Task: estimate the harmonic phonons in HSE06 (as a correction to r2SCAN's) result for BaZrO3 in I4/mcm.
Answer: lowest zone-center optical phonon frequency (HSE06, imaginary shown as negative) 13 cm⁻¹, highest Γ-point phonon frequency without LO-TO splitting (HSE06) 810 cm⁻¹, phonon ω_min over cell-doubling q (HSE06, < 0 if imaginary) 74 cm⁻¹, largest imaginary phonon frequency (HSE06, given as negative, 0 if none) 0 cm⁻¹, phonon ω_max (HSE06) 810 cm⁻¹ and ⟨ω_ph⟩ (HSE06) 281.1 cm⁻¹
When BaZrO3 (cubic perovskite, Pm-3m) is measured, the highest zone-centre phonon is 516 cm⁻¹ (single crystal, infrared reflectivity with Kramers-Kronig analysis).